First-principles data

PET-OMAD-S (machine-learned potential) gives a (0 0 1)-oriented CrB-type SrGe surface (Cmcm) (18.6 Å thin film) a surface energy σ of 0.63 J m-2. r2SCAN meta-GGA predicts that delta3-MoN has an energy width ΔE of the hyperbolic window of 0.00 eV and an avg. Im ε_inter for λ from 800 to 2500 nm of 56. r2SCAN meta-GGA gives Ir4SiP (P4/mmm) an average Bader volume per Ir atom of 17.6 Å³, an average Bader volume per Si atom of 6.2 Å³ and an average Bader volume per P atom of 10.3 Å³. r2SCAN meta-GGA predicts that LaSrN4 (C2) has a shear modulus μ of 39.9 GPa, an E of 104 GPa, a ν of 0.30, a D_calc of 5.23 g/cc, a bulk modulus −V(∂P/∂V) of 85.8 GPa and a universal anisotropy of 2.0. r2SCAN meta-GGA predicts that CoMnBaP2 (I-4m2) has a shear modulus μ of 47.7 GPa, an E of 114 GPa, a ν of 0.20, a D_calc of 5.40 g/cc, a bulk modulus −V(∂P/∂V) of 62.7 GPa and a universal anisotropy of 0.20. HSE06 hybrid DFT predicts that InSe2 (C2/m) has a calculated minimum direct band gap of 1.20 eV and a calculated band-gap energy (incl. SOC) of 0.87 eV. r²SCAN with HSE06 band edges predicts that Cl on O's site in CoBO3 (R-3c) (in equilibrium with the phases into which the crystal would decompose) has a formation energy E_f of the defect with charge +1 for a Fermi level at the top of the valence band of 3.00 eV and a formation energy E_f of the defect with charge 0 for a Fermi level at the top of the valence band of 5.22 eV. r²SCAN+SOC gives Ti4C3 (Cmmm) a formation enthalpy of -0.96 eV atom⁻¹. r²SCAN with HSE06 band edges gives a Eu-for-Ag substitution (EuAg) in chalcopyrite GaAgS2 (at the chemical potential limit most favorable to the defect) (remark: further charges may be stable) a formation energy E_f of the defect with charge +2 for a Fermi level at the top of the valence band of 0.22 eV and a formation energy E_f of the defect with charge +1 for a Fermi level at the top of the valence band of 0.07 eV. r²SCAN with HSE06 band edges predicts that Tm on Ag's site in beta-AgVO3 (Cm) (site 2a at 0.3 0 0.91, in equilibrium with the phases into which the crystal would decompose) (remark: further charges may be stable) has a formation energy E_f of the defect with charge +2 for a Fermi level at the top of the valence band of -1.58 eV, a formation energy E_f of the defect with charge +1 for a Fermi level at the top of the valence band of 0.37 eV and a formation energy E_f of the defect with charge 0 for a Fermi level at the top of the valence band of 2.48 eV. SevenNet-l3i5 (machine-learned potential) predicts that a F-for-O substitution (FO) (next to 2 Sn and 2 Zn) in SnHfZn4O8 (P2/m) (substitution level 1/16) has a substitution energy E_sub of 0.10 eV. r2SCAN meta-GGA predicts that CoIr2 (P63/mmc) has a K0 of 312 GPa. DFT (PBEsol) predicts that SnIn2Pd6Sb (P-6m2) has a formation enthalpy of -0.43 eV atom⁻¹. r2SCAN meta-GGA predicts that InBiO4 (P2/c) has a volume of 13.1 Å³/atom. r2SCAN meta-GGA predicts that Ag2SiF8 (C2/m) has a formation energy relative to the convex hull of 42 meV/atom, an E_coh of 3.80 eV atom⁻¹ and a D_calc of 4.70 g/cc. HSE06 hybrid DFT predicts that a Sb-for-Si substitution (SbSi) in a-Si3N4 (mean across sites) (remark: this method failed its lab check in oxides; a learned potential made the glass) has a (0/+1) level relative to the valence band maximum of 1.63 eV, a donor ionization energy (0/+1) of 2.58 eV, an acceptor ionization energy (-1/0) of 1.57 eV, a (-1/0) level's depth below the conduction band minimum of 2.64 eV, a (-1/+1) level relative to the valence band maximum of 1.60 eV and a (-1/+1) level's depth below the conduction band minimum of 2.61 eV. HSE06 hybrid DFT gives Zr2ZnCaN4 (Cmcm) a calculated band gap of 1.44 eV. DFT (PBE) gives C14 ScFe2 (P63/mmc) a volume of 14.0 Å³/atom. As measured, ScFe2 (Fd-3m) has a volume of 14.53 Å³/atom (diffraction). r²SCAN+rVV10 predicts that Al2La2Se (R-3m) has a 5d orbital population per La atom (occupied states) of 2.1, a DOS-weighted average of E − EF over occupied La 5d states of -2.31 eV, a 4f orbital population per La atom (occupied states) of 0.1, a DOS-weighted average of E − EF over occupied La 4f states of -2.04 eV, a 3p orbital population per Al atom (occupied states) of 2.3 and a DOS-weighted average of E − EF over occupied Al 3p states of -2.15 eV. r²SCAN+rVV10 gives ordered Hg0.5Cd0.5Te (Pmn2_1) (evaluated at temperature T = 300 K) a median mean free path Λ of thermal energy carriers of 7.8 nm, a median speed of heat-carrying phonons of 1.2 km s⁻¹ and a median heat-carrier lifetime of 5.9 ps. r²SCAN+rVV10 predicts that MnRbP2S7 (C2) has a mean net atomic charge of Rb from Bader analysis of 0.86 e, a mean net atomic charge of Mn from Bader analysis of 1.35 e, a mean net atomic charge of P from Bader analysis of 1.69 e and a mean net atomic charge of S from Bader analysis of -0.80 e. GW (G₀W₀@r²SCAN) gives Y2VO8As (I-4m2) a calculated minimum direct band gap of 6.01 eV, a renormalisation factor Z at the valence-band maximum of 0.76, a quasiparticle weight at the conduction band minimum of 0.76, a calculated band-gap energy (incl. SOC) of 6.01 eV and a calculated Eg^dir (with SOC) of 6.01 eV. HSE06 hybrid DFT gives a vacancy on the Mo sublattice adjacent to a Nb-for-Mo substitution (VMo–NbMo) in molybdenite (MoS2) (P6_3/mmc) (remark: Nb_Mo–v_Mo(-3) may not be converged; shallow levels aren't counted) a minimum stable charge of -3 e. r²SCAN + spin-orbit coupling gives C4H6ClCuN10 (P2/c) (remark: The undoped crystal's own electrons and holes change the coefficient by 10 μV/K or more up to 10¹⁸ per cm³ at 300 K, up to 10²⁰ at 600 K and up to 10²⁰ at 900 K, and the second set's often at heavier doping and lower temperature too. Those values hang on the gap, and on giving electrons and holes the same relaxation time. r2SCAN usually makes a gap too narrow. HSE06 gives these bands a gap of 1.34 eV; The holes are so heavy that they may hop rather than move in bands, which the calculation assumes) a 300 K conductivity-to-relaxation-time ratio (undoped) of 0.0010 ×10¹⁸ per Ω m s, a 600 K conductivity-to-relaxation-time ratio (undoped) of 0.12 ×10¹⁸ per Ω m s and a 900 K conductivity-to-relaxation-time ratio (undoped) of 0.55 ×10¹⁸ per Ω m s. r2SCAN meta-GGA predicts that copper containing dissolved zinc at 600 kelvin has a grain-boundary segregation free energy ΔG_seg of -0.132 eV, an E_seg,min of -0.183 eV and a volume change per dissolved impurity atom of 1.91 Å³. MACE-MPA-0 (machine-learned potential) predicts that RuAuCaSi2 (I-4m2) has a softest optical mode frequency at q = 0 (negative if unstable) of 102.6 cm^-1. r2SCAN meta-GGA predicts that RhMgNaH6 (P-31c) has a D_calc of 2.75 g/cc and an E_coh of 2.82 eV atom⁻¹. r2SCAN meta-GGA gives RhHfLa (P4/nmm) an optical dielectric constant (real part, 633 nm) of 0.99 and an imaginary part of the dielectric function at 633 nm of 18. r2SCAN meta-GGA predicts that NbZrSb (Pnma) has an unsigned quadrupole coupling constant (QCC) of Nb of 48.7 MHz, a maximum niobium nuclear quadrupole resonance (NQR) frequency of 7.91 MHz, a Sb-site Vzz of 4.49 ×10²¹ V/m², a ηQ(Sb) of 0.32, an unsigned quadrupole coupling constant (QCC) of Sb of 59.0 MHz and a maximum antimony nuclear quadrupole resonance (NQR) frequency of 17.3 MHz. DFT (PBEsol) predicts that Cu4NiRu (P4/mmm) (remark: doubtful) has an electron-phonon interaction constant lambda of 0.483. r2SCAN meta-GGA predicts that PaTl2Rb3O6 (P-3m1) has a formation enthalpy of -1.93 eV atom⁻¹. r²SCAN+rVV10 gives PdHg2Rb2Cl8 (C2/m) a Rb-site Vzz of -2.57 ×10²¹ V/m², a ηQ(Rb) of 0.26, an unsigned quadrupole coupling constant (QCC) of Rb of 8.30 MHz and a maximum rubidium nuclear quadrupole resonance (NQR) frequency of 4.19 MHz.